DFT results

CmSe₂ [Fm3̄m] | DFT-PBEsol | bulk modulus 64 GPa
AlCuSr [C2/m] | DFT-r2SCAN | bulk modulus 36 GPa
nickelaustinite CaNiAsO₅H | r2SCAN+U | bulk modulus 102 GPa
Fe2AlO4 [P4122] | r2SCAN+U | bulk modulus 190 GPa
Ga₃Co₂Mn [P4/mmm] | DFT-HSE06 (remark: doubtful) | bulk modulus 112 GPa
La2W3O12 [C2/c] | DFT-r2SCAN | bulk modulus 62 GPa [observed: bulk modulus 63.4 GPa (powder, diamond-anvil-cell XRD to 6 GPa)]
Nb2O5 [C2/m] | DFT-r2SCAN (remark: doubtful: a label or description may not fit the structure that was computed) | bulk modulus 63 GPa
Ni₂Pt₂V [C2/m] | SevenNet-0 (machine-learned potential) (remark: doubtful: it relaxed to a cell whose proportions differ from the given one's by over 8%) | bulk modulus 210 GPa
Al₅Pd₄Hf [P4/mmm] | DFT-r2SCAN | bulk modulus 156 GPa
HfTi7 [P63/mmc] | DFT-r2SCAN | bulk modulus 98 GPa
GaInCuAgTe₄ [I4̄] | DFT-r2SCAN | bulk modulus 48 GPa
La3CuSiS7 [P63] | DFT-r2SCAN | bulk modulus 66 GPa
AlCu₆Ti₅ [Immm] | DFT-PBEsol | bulk modulus 143 GPa
Sn5GeC4 [Imm2] | PET-MAD-S 1.6 (machine-learned potential) | bulk modulus 106 GPa
Ag2MnSiS4 [I-42m] | DFT-PBEsol | bulk modulus 71 GPa
Al₄NiCuRu₂ [P4mm] | PET-OMat-S (machine-learned potential) | bulk modulus 160 GPa
NbKTe₂ [P6̄m2] | r2SCAN+rVV10 | bulk modulus 49 GPa
Ir₂Hf [Cmmm] | DFT-r2SCAN | bulk modulus 264 GPa
InAuSm [P6̄2m] | DFT-r2SCAN | bulk modulus 90 GPa
Cu₃SrSi [P4/nmm] | DFT-r2SCAN | bulk modulus 82 GPa
SnAlHf₆ [P4/mmm] | DFT-r2SCAN | bulk modulus 115 GPa
InRuSc₂C [P4/mmm] | DFT-r2SCAN | bulk modulus 136 GPa
ZnNi₂Ta [Fm3̄m] | DFT-r2SCAN | bulk modulus 209 GPa
Ba₅P₂OS [Cmc2₁] | r2SCAN+rVV10 | bulk modulus 36 GPa